Calculated properties

[DFT-LDA] Y2InP (#166) (remark: doubtful: the average over energy may be far from the value at the Fermi level itself, and can even change the other way): density of states N(E) averaged over approximately EF ± 0.2 eV = 0.512 states/eV per atom
[r²SCAN] YTiGe(100) surface (#139), 6.0 Å film: average distance from each atom to its closest neighbor = 2.811 Å, extent of the slab's atomic coordinates along the surface normal = 4.273 Å, min. internuclear distance = 2.724 Å
[r2SCAN+rVV10] ZrSnO3 (Amm2): net spin moment = 0.00 μB/atom
[r2SCAN+rVV10] a-Ta-Bi-Zn-Al-O (cation ratio Ta:Bi:Zn:Al = 58:25:9:8) (remark: a learned potential made the glass; this method failed its lab check; its conductivities tend to be low): AF thermal conductivity at 300 K = 0.658 W/mK, Dth at 300 K = 0.292 mm²/s
[r2SCAN+rVV10] rhombohedral YOCl, at 300 K: phonon frequency at which cumulative κ_lat reaches 50% of the total = 76 cm⁻¹, phonon frequency at which cumulative κ_lat reaches 90% of the total = 154 cm⁻¹
[r2SCAN+U] spherocobaltite (CoCO3): atomic volume = 9.4 Å³ per atom; vs experimental value: volume = 9.39 Å³/atom (diffraction)
[r²SCAN] Rb2TlScF6 (#148): average Bader volume of Rb = 27.0 Å^3, average Bader volume of Tl = 28.9 Å^3, average Bader volume of Sc = 8.1 Å^3, average Bader volume of F = 17.0 Å^3
[r²SCAN] CrFe3 (Immm): N_3d(EF) of Cr in states/(eV·Cr atom) = 1.03, N_3d(EF) of Fe in states/(eV·Fe atom) = 0.50
[r²SCAN] Sr3Ir2O9 (#167): magnitude of ms(Ir) with SOC = 0.88 μ_B
[r2SCAN+rVV10] amorphous Si83Zr9Al8 oxide (remark: a learned potential made the glass; the cells have voids): harmonic specific heat at 100 K = 0.250 J g⁻¹ K⁻¹, harmonic specific heat at 150 K = 0.390 J g⁻¹ K⁻¹, harmonic specific heat at 200 K = 0.508 J g⁻¹ K⁻¹, harmonic specific heat at 250 K = 0.607 J g⁻¹ K⁻¹, harmonic specific heat at 300 K = 0.689 J g⁻¹ K⁻¹, harmonic specific heat at 400 K = 0.814 J g⁻¹ K⁻¹
[r2SCAN with HSE06 band edges] aragonite-type BaCO3, S atom occupying an O lattice site (SO), site 4c at 0.09 0.25 0.6 (remark: further charges may be stable): 0–0 transition energy for electron capture starting from charge state +1 = 5.02 eV, Franck–Condon relaxation energy on electron trapping by the +1 charge state = 0.97 eV, ⟨ħω⟩ (e⁻ capture, initial q = +1) = 72 meV, lower bound on the Huang–Rhys factor S for electron capture in charge state +1 = 13.5, configuration-coordinate crossing-point barrier for electron capture by the +1 charge state = 4.21 eV, luminescence band maximum for radiative capture of an electron by the defect with charge +1 = 4.05 eV
[r²SCAN] V6ZnAl5 (#71): fractional change in magnetic moment per fractional change in volume = 1.99, bulk modulus B = 114 GPa